| Crystal | Symmetry | System | Functional | Remark | Result | experiment |
|---|---|---|---|---|---|---|
| SnHg2Cs2Br4 | I4/mmm, #139 | 119Sn Mössbauer resonance | r²SCAN+rVV10 | - | δ(Sn) relative to CaSnO3 or SnO2 3.44 mm/s; quadrupole splitting (QS) at the Sn site 1.59 mm/s; principal component of the electric field gradient at the tin site -19.1 ×10²¹ V/m²; ηQ(Sn) 0.00 | - |
| Sn2InKBr6 | C2/c, #15 | - | r²SCAN+rVV10 | - | avg. Bader vol. (K) 21.8 Å3; avg. Bader vol. (In) 30.5 Å3; avg. Bader vol. (Sn) 24.8 Å3; avg. Bader vol. (Br) 37.7 Å3 | - |
| Ga2Fe5Si | I4/mmm, #139 | - | DFT-r2SCAN | - | Bader partial charge averaged over Fe sites 0.12 e; Bader partial charge averaged over Ga sites -0.11 e; Bader partial charge averaged over Si sites -0.36 e | - |
| Ta7Mo5 | Cmmm | - | DFT-r2SCAN | - | stiffness coefficient c44 63.1 GPa; stiffness coefficient c55 69.0 GPa; stiffness coefficient c66 62.6 GPa | - |
| post-perovskite CaPtO3(010)/hexagonal WS2(0001) heterostructure | - | - | r²SCAN+rVV10 with HSE06 band edges | - | valence band offset (film relative to the substrate) 0.13 eV; conduction band offset (film relative to the substrate) 1.73 eV | - |
| wurtzite aluminium arsenide | - | uniaxially strained by +2% along [0001], zero transverse strain | PET-MAD-S 1.6 (machine-learned potential) | - | strain energy per atom 4.016 meV/atom; applied uniaxial stress (σ > 0 for tension) 2.802 GPa | - |
| C10H24Cu2N4O8 | P-1 | - | rev-vdW-DF2+U | not the ground state; doubtful | harmonic average of the effective mass of holes over crystal directions 3.044 m0 | - |
| Sr2Zn4AlSi3 | P-4m2 | - | DFT-r2SCAN | - | reflectance (λ = 450 nm) 56 %; reflectance (λ = 550 nm) 50 %; reflectance (λ = 633 nm) 46 %; reflectance (λ = 650 nm) 44 % | - |
| Pt6YLu (211) | Fm-3m, #225 | - | DFT-r2SCAN | - | surface energy 1.99 J/m² | - |
| AlGaAu2Y | P4/nmm, #129 | - | DFT-r2SCAN | - | principal component of the electric field gradient at the aluminum site -0.30 ×10²¹ V/m²; ηQ(Al) 0.00; Al NQCC (absolute value) 1.07 MHz; highest pure quadrupole resonance frequency of aluminum 0.322 MHz | - |
| Sr3BaF8 | Pm-3m, #221 | lanthanum atom occupying a strontium lattice site (La_Sr) | r²SCAN with HSE06 band edges | further charges may be stable | no. of unpaired electrons for defect charge +1 0.00; no. of unpaired electrons for defect charge 0 1 | - |
| Zn2Hf2C | R-3m, #166 | - | DFT-r2SCAN | - | bare intraband plasma frequency ħω_p 3.57 eV; lowest of the three principal unscreened plasma energies 2.46 eV; energy of the lowest plasmon mode 16.19 eV; −ε′/ε″ (633 nm) 0.37; solar absorptance of an opaque sample 37 %; visible light transmittance of a 10 nm film 18 % | - |
| Lu2GeO5 | C2/c, #15 | - | DFT-r2SCAN | - | high-frequency dielectric constant 3.53; ε_ionic 8.14; refractive index n 1.88; birefringence Δn 0.027; sub-bandgap reflectance 0.093; optical polarizability 11.8 Å³ per formula unit | - |
| YHoK2Te4 | P2/m, #10 | - | r²SCAN+rVV10 shifted to the HSE06 gap | - | long-wavelength refractive index 2.49; high-frequency dielectric constant 6.18; n(589 nm) 2.77; long-wavelength refractive-index anisotropy 0.165; birefringence at 589 nm 0.295; optical absorption edge at 1 μm⁻¹ (direct transitions only) 2.92 eV | - |
| melt-quenched amorphous (SiO2)0.695(Al2O3)0.198(CaO)0.108 | - | - | r²SCAN+rVV10 | a learned potential made the glass | harmonic vibrational heat capacity per unit mass at 100 K 0.265 J/(g K); harmonic vibrational heat capacity per unit mass at 150 K 0.421 J/(g K); harmonic vibrational heat capacity per unit mass at 200 K 0.552 J/(g K); harmonic vibrational heat capacity per unit mass at 250 K 0.660 J/(g K); harmonic vibrational heat capacity per unit mass at 300 K 0.750 J/(g K); harmonic vibrational heat capacity per unit mass at 400 K 0.882 J/(g K) | - |
| Zn3Zr3N | Fd-3m, #227 | - | DFT-r2SCAN | - | orientation-averaged linear expansion coefficient α(300 K) 10.4 10⁻⁶/K; average linear CTE (300–1000 K) 11.4 10⁻⁶/K; direction-averaged linear thermal expansivity at 300 K from a full quasi-harmonic calculation 11.0 10⁻⁶/K; thermal expansivity due to electrons 0.3 10⁻⁶/K; mean Gruneisen coefficient γ(300 K) 1.74; isochoric temperature derivative of pressure at 300 K 4.2 MPa/K | - |
| melt-quenched amorphous Si42.86N57.14 (at.%) | - | bismuth atom occupying a silicon site (Bi_Si), mean across sites | DFT-HSE06 | this method failed its lab check in oxides; a learned potential made the glass | U_eff = E(q+1) + E(q−1) − 2E(q) at q = 0 0.51 eV | - |
| Ge2V2O7 | C2/c | - | r²SCAN+U and HSE06 | - | high-frequency dielectric constant 3.49; ε_ionic 4.54; refractive index n 1.87; birefringence Δn 0.100; sub-bandgap reflectance 0.092; optical polarizability 15.2 Å³ per formula unit | - |
| Ca4Ce3NpN8 | R-3m | - | DFT-r2SCAN | - | avg. Bader vol. (Ca) 12.6 Å3; avg. Bader vol. (Ce) 16.6 Å3; avg. Bader vol. (Np) 17.2 Å3; avg. Bader vol. (N) 16.5 Å3 | - |
| BaRh2SnAs | I4mm | Sb substituting for As, 1 in 5 | DFT-r2SCAN | - | DOS within ~0.4 eV of EF 0.487 states/eV per atom | - |
| Cu3CoP4O16 | Pm, #6 | - | r²SCAN+U | - | Cu 3d PDOS per atom integrated over occupied states 9.0; occupied Cu 3d band centre relative to the VBM -2.79 eV; Co 3d PDOS per atom integrated over occupied states 6.8; occupied Co 3d band centre relative to the VBM -5.06 eV; P 3p PDOS per atom integrated over occupied states 1.0; occupied P 3p band centre relative to the VBM -5.40 eV | - |
| Ba2GeSi3 | Fmmm, #69 | - | DFT-r2SCAN | - | Ba 5d projected DOS at the Fermi level (states/eV per Ba atom) 0.43; Ge 4s projected DOS at the Fermi level (states/eV per Ge atom) 0.17; Ge 4p projected DOS at the Fermi level (states/eV per Ge atom) 0.34; Si 3p projected DOS at the Fermi level (states/eV per Si atom) 0.35 | - |
| Sc4Si2C | C2/m, #12 | - | DFT-r2SCAN | - | resistivity × MFP, worst axis 41.8 ×10⁻¹⁶ Ω m²; transport spin polarization 59 % | - |
| Be2Sn2AsP3 | C2 | holes | HSE06 + SOC | - | thermoelectric power at 900 K and a carrier density of 1e+18 cm⁻³ 612 μV/K; thermoelectric power at 900 K and a carrier density of 1e+19 cm⁻³ 416 μV/K; thermoelectric power at 900 K and a carrier density of 1e+20 cm⁻³ 237 μV/K; thermoelectric power at 900 K and a carrier density of 1e+21 cm⁻³ 103 μV/K | - |
| ScBi2AgS5 | Cmc21, #36 | - | DFT-r2SCAN | - | shear modulus μ 13.0 GPa; Young's modulus of elasticity 34.9 GPa; Poisson's ratio (μ) 0.34; theoretical density 5.66 g/cm³; bulk modulus of elasticity 35.7 GPa; universal anisotropy index A^U 3.6 | - |
| Ba(OH)2·H2O (120) | Pmc21, #26 | outermost layer H, subsurface half a layer of O2H2, half a layer of O2H2, O, Ba, H and H, from the bulk band edges | r²SCAN+rVV10 | - | surface electron affinity χ 0.78 eV | - |
| AgMgSn2Se4 | P2/m | - | DFT-r2SCAN | - | Fermi-level density of states 0.18 per eV per atom | - |
| matlockite-type BaFI | - | - | DFT-r2SCAN | - | average volume per atom 29.2 Å3/atom | volume = 28.74 Å³/atom (diffraction) |
| Cd2AgGaTe4 | I-42m | - | DFT-PBEsol | - | bulk modulus B0 45 GPa | - |
| SnNiLa | Pnma, #62 | - | DFT-r2SCAN | - | imaginary part of the dielectric constant due to interband transitions at 0.5 eV 59; imaginary part of the dielectric constant due to interband transitions at 0.75 eV 26; imaginary part of the dielectric constant due to interband transitions at 1 eV 17; imaginary part of the dielectric constant due to interband transitions at 1.25 eV 17; imaginary part of the dielectric constant due to interband transitions at 1.5 eV 19; imaginary part of the dielectric constant due to interband transitions at 2 eV 17 | - |
| OsSm2LiO6 (001) | P21/c, #14 | outermost layer half a layer of Sm2O2, subsurface 2 O, LiOs, 2 O, Sm2O2 and 2 O, from the bulk band edges | DFT-r2SCAN | 4f levels left out | surface IP 3.03 eV | - |
| ZnCdTe2 | Cm, #8 | fluorine atom occupying a tellurium lattice site (F_Te), Wyck. 2a, frac. coords. 0.05 0 0.7 | DFT-HSE06 | - | (+/-) transition level above the valence band 1.19 eV; (+/-) transition level below the conduction band 0.65 eV | - |